Cd ZIF with Cl at position 2 and H at 4 and 5
functional: the DFT code (rVV10)
elastic modulus under isotropic strain: 4.42 GPa
low-frequency dielectric constant: 2.10
volumetric mass density: 1.05 g/cm^3

B2 PtAl (Pm-3m)
functional: r²SCAN
volume: 14.4 Å³ per atom

LiGaS₂ (#19)
functional: r²SCAN
mass per unit volume: 2.80 g/cm^3
formation energy ΔE_cp relative to the most competing phases: 47 meV atom⁻¹
E_coh per atom: 3.71 eV per atom
lab value: LiGaS2 (Pna21): density 2.94 g/cm³ (calculated X-ray density)

TaTiNbN₃ (#107)
functional: r²SCAN
volume: 10.3 Å³ per atom

Ti (#191), uniaxial [1-100] strain of -0.5%
functional: r²SCAN
volume: 17.0 Å³ per atom
lab value: unstrained Ti (P63/mmc): volume 17.66 Å³/atom (diffraction)

NaSr4Sb3O12 (P21/c)
functional: r²SCAN
volume: 13.4 Å³ per atom

NaAgCl₂ (#129), periodic 4/4 multilayer
functional: r²SCAN
hole effective mass (harmonic mean over directions): 0.812 m_0

NiMnS₂ (#166)
functional: r²SCAN
mass per unit volume: 4.77 g/cm^3
E_coh per atom: 4.21 eV per atom

ZrGa₂ (#74)
functional: GGA-PBEsol
volume: 17.1 Å³ per atom
lab value: ZrGa2 (Cmmm): volume 17.69 Å³/atom (diffraction)

CsRbKAs₇ (#1)
functional: r²SCAN
mass per unit volume: 3.46 g/cm^3
E_coh per atom: 2.66 eV per atom

BiSCl (Pnma), (100) surface
functional: r2SCAN+rVV10
surface energy: 0.22 J m-2

Sr₄PtO₆ (#167)
functional: r²SCAN
magnetic moment: 0.00 μB per atom

MgAg (#141)
functional: r²SCAN
mass per unit volume: 6.09 g/cm^3
formation energy ΔE_cp relative to the most competing phases: 39 meV atom⁻¹
E_coh per atom: 2.46 eV per atom
electronic density of states at the Fermi level N(E_F): 0.21 per eV per atom
lab value: MgAg (beta', Pm-3m): density 6.089 g/cm³ (single crystal, 150 K)

Co₂BeGe₂ (#164)
functional: r²SCAN
mass per unit volume: 7.54 g/cm^3
formation energy ΔE_cp relative to the most competing phases: 82 meV atom⁻¹
E_coh per atom: 4.27 eV per atom
electronic density of states at the Fermi level N(E_F): 0.52 per eV per atom

K₂Ti(BO₃)₂ (#166)
functional: r²SCAN
magnetic moment: 0.00 μB per atom

Cs4I3Br (Im-3m)
functional: GGA-PBEsol
mass per unit volume: 4.651 g/cm^3
average distance from each atom to its closest neighbor: 3.860 Å
cell length a: 8.915 Å
mean separation ⟨d⟩ between bromine and its 8 closest neighbors: 3.860 Å
mean separation ⟨d⟩ between iodine and its 8 closest neighbors: 3.860 Å

CaAg₃Ge₂ (#74)
functional: r²SCAN
formation energy: -0.08 eV per atom

C₃NCl (#11)
functional: r2SCAN+D4
volume: 17.6 Å³ per atom

Rh₈IrAg₃Zn₁₂ (#139)
functional: GGA-PBEsol
volume: 13.5 Å³ per atom

KBa2InS4 (Ama2)
functional: r²SCAN
mass per unit volume: 4.15 g/cm^3
formation energy ΔE_cp relative to the most competing phases: 63 meV atom⁻¹
E_coh per atom: 4.13 eV per atom

MoSi₃C₄ (#156)
functional: PET-OMAD-S (machine-learned potential)
elastic constant C44: 83.11 GPa
Poisson's ratio ν_H in the Hill approximation: 0.273
isotropic aggregate V_P: 9.171 km/s
transverse elastic wave velocity in the polycrystal: 5.123 km/s
Debye temperature from elastic constants: 765.7 K

CuAu-ordered Ga₀.₅Al₀.₅N (#115), under biaxial strain of +0.5% in the (001) plane
functional: PBE+D3
volume: 11.1 Å³ per atom

SnCO4 (C2)
functional: GGA-PBE
mass per unit volume: 3.978 g/cm^3
average distance from each atom to its closest neighbor: 1.534 Å
cell length a: 4.735 Å
lattice constant b: 8.292 Å
unit-cell parameter c: 8.290 Å
lattice parameter β (conventional cell): 92.74 deg

UNi2As2 (P4/nmm)
functional: the learned potential PET-OMATPES, at its own relaxed structure and not DFT's
V_0 (MLIP-relaxed structure): 16.15 Å³ per atom
MLIP formation energy (MLIP-relaxed structures): -0.665 eV per atom
ΔE_MLIP vs. competing phases (all phases MLIP-relaxed): -13 meV atom⁻¹

Mg₂TiGeO₆ (#146)
functional: HSE
remark: doubtful: it includes the strain energy of another functional's geometry
energy of mixing ΔE_mix (reference states: MgGeO₃ and MgTiO₃, both in space group R32): 4.716 meV atom⁻¹

WMn2B2 (P42/mnm)
functional: r²SCAN
magnetic anisotropy field calculated with the r2SCAN functional: -10.0 T
r²SCAN magnetic hardness parameter: 0.00
BH_max limit from the r2SCAN functional: 0 kJ/m³
magnetization μ_0M (r2SCAN): 1.00 T

Pb₂MnSiO₆ (#4)
functional: r2SCAN+U
volume: 15.7 Å³ per atom

Cu₂Ni₂PdF₁₀ (#14)
functional: r2SCAN+U
site magnetic moment (max.): 1.73 μ_B
saturation magnetization: 0.00 T
FM stabilisation energy against the most favourable competing order: -35 meV per magnetic atom

NbTiN2 (R3m)
functional: PET-MAD-S 1.6 (machine-learned potential)
softest optical mode frequency at q = 0 (negative if unstable): 122.7 cm⁻¹

SrCaAl4As4 (P-3m1)
functional: r2SCAN+rVV10
mass per unit volume: 3.74 g/cm^3
formation energy ΔE_cp relative to the most competing phases: 41 meV atom⁻¹
E_coh per atom: 3.96 eV per atom

Na₃ReO₂N₂ (#42)
functional: HSE
calculated band gap: 3.94 eV

ordered Ta₀.₅Nb₀.₅C (#164)
functional: GGA-PBEsol
softest optical mode frequency at q = 0 (negative if unstable): 81.87 cm⁻¹
ab-plane electron-phonon resistivity at 300 K: 39.30 uOhm cm
phonon-limited resistivity along the c axis at 300 K: 22.25 uOhm cm
electron-phonon coupling constant λ: 0.674
mean free path of electrons at 300 K: 3.790 nm